DFT results

tetragonal HfGeSe (P4/nmm, No. 129); r²SCAN+rVV10; mean atomic volume 18.6 Å3/atom; vs experimental value: volume 18.61 Å³/atom (diffraction)
cubic Cs3KF4 (Pm-3m, No. 221); PET-OMAD-S (machine-learned potential); Voigt–Reuss–Hill shear modulus 11.73 GPa; VRH Young's modulus 30.35 GPa; highest phonon frequency at q = 0 for the cell used in the calculation 160.6 cm^-1; Poisson's ratio (Hill) 0.293; polycrystalline longitudinal sound velocity 3.055 km s⁻¹; transverse elastic wave velocity in the polycrystal 1.652 km s⁻¹
WMoSTe2Se (Pmn21), +2.4% biaxial strain in the (010) plane; PBE+D3(BJ); effective mass of electrons 0.67 m_0
zinc-blende boron monophosphide (F-43m, No. 216), -1% axial strain in the [111] direction; LDA; mean atomic volume 11.3 Å3/atom; vs experimental value: unstrained BP (F-43m): volume 11.77 Å³/atom (diffraction)
rhombohedral Ge5SiN8 (R-3m, No. 166); SevenNet-l3i5 (machine-learned potential); mean atomic volume 10.0 Å3/atom
α-PbO2-type germanium(IV) oxide; r²SCAN, averaged at 300 K; ⟨m_h*⟩ 2.30 m_0
rhombohedral RbTa(BO3)2 (R-3, No. 148); r2SCAN; density ρ 4.84 g/cm3; E_coh per atom 6.58 eV per atom
monoclinic SrSbAs (P21/m, No. 11); r²SCAN+rVV10; density ρ 5.51 g/cm3; decomposition energy (negative if stable) -3 meV per atom; E_coh per atom 3.49 eV per atom; N(E_F) 0.27 per eV per atom